First-principles data

CoB (cobalt boride) (P-6m2) | PBEsol+DMFT | electronic heat capacity coefficient γ: 3.000 mJ/(mol K²) [experiment: CoB (Pnma): Sommerfeld coefficient = 0.66 mJ/(mol K²)]
Rh-Sn compound Rh3Sn (P63/mmc), (10-10) face, thickness t = 4.8 Å | PBEsol+DMFT | electronic heat capacity coefficient γ: 13.344 mJ/(mol K²)
MnAs4 (manganese arsenide) (P-1) | PBEsol+DMFT | electronic heat capacity coefficient γ: 7.270 mJ/(mol K²)
Fe-Zn compound FeZn13 (C2/m) | PBEsol+DMFT | electronic heat capacity coefficient γ: 11.89 mJ/(mol K²)
B2 AlRu (Pm-3m) | PBEsol+DMFT | electronic heat capacity coefficient γ: 4.578 mJ/(mol K²)
Cr16CoNi (C2/m) | PBEsol+DMFT | electronic heat capacity coefficient γ: 93.76 mJ/(mol K²)
Ti3Ag4 (I4/mmm) | PBEsol+DMFT | electronic heat capacity coefficient γ: 22.113 mJ/(mol K²)
Nb3Pd (Pm-3n) | PBEsol+DMFT | electronic heat capacity coefficient γ: 11.400 mJ/(mol K²)
PdInF6 (palladium indium fluoride) (P21/c) | PBEsol+DMFT | electronic heat capacity coefficient γ: 12.432 mJ/(mol K²)
Nb-Ni compound Nb2Ni (C2/m) | PBEsol+DMFT | electronic heat capacity coefficient γ: 6.846 mJ/(mol K²)
VZr2S3Se3 (P3m1) | PBEsol+DMFT | electronic heat capacity coefficient γ: 66.942 mJ/(mol K²)
NbSe2 (R3m) | PBEsol+DMFT | electronic heat capacity coefficient γ: 6.114 mJ/(mol K²) [experiment: NbSe2 (P63/mmc): Sommerfeld coefficient = 19.08 mJ/(mol K²) (from 0.6 to 10 K, by relaxation calorimetry, on a single crystal)]
tetragonal rutile VO2 | PBEsol+DMFT | electronic heat capacity coefficient γ: 20.853 mJ/(mol K²)
Pt-Pd-Hg-In compound PtPdHgIn (Pmmm) | PBEsol+DMFT | electronic heat capacity coefficient γ: 3.584 mJ/(mol K²)
Ti-Ga compound Ti5Ga3 (I4/mcm) | PBEsol+DMFT | electronic heat capacity coefficient γ: 36.856 mJ/(mol K²)
YRu (Pm-3m) | PBEsol+DMFT | electronic heat capacity coefficient γ: 3.500 mJ/(mol K²)